PBE run on KF (Fm-3m), at 15 GPa finished: Poisson's ratio (Hill average) = 0.386; vs measured: KF (NaCl structure, Fm-3m) at ambient pressure: Poisson's ratio 0.275 (polycrystal, 298 K, Voigt-Reuss-Hill average of single-crystal constants, from single-crystal elastic constants)
PBEsol run on pyrite ferrous disulfide (Pa-3) finished: Poisson's ratio (Hill average) = 0.175, longitudinal speed of sound in a polycrystal = 8.549 km/s, transverse speed of sound in a polycrystal = 5.368 km/s, elastic Debye temperature = 756.1 K; vs measured: Poisson's ratio 0.137 (pyrite), longitudinal speed of sound 7.9 km/s (pyrite), transverse speed of sound 5.18 km/s (pyrite, isotropic polycrystalline average), Debye temperature 645 K (pyrite, calorimetric)
PBEsol run on dimagnesium plumbide (Fm-3m) finished: Poisson's ratio (Hill average) = 0.247, longitudinal speed of sound in a polycrystal = 3.640 km/s, transverse speed of sound in a polycrystal = 2.108 km/s, elastic Debye temperature = 233.6 K; vs measured: Poisson's ratio 0.21, Debye temperature 275 K (from elastic constants, from measured elastic constants)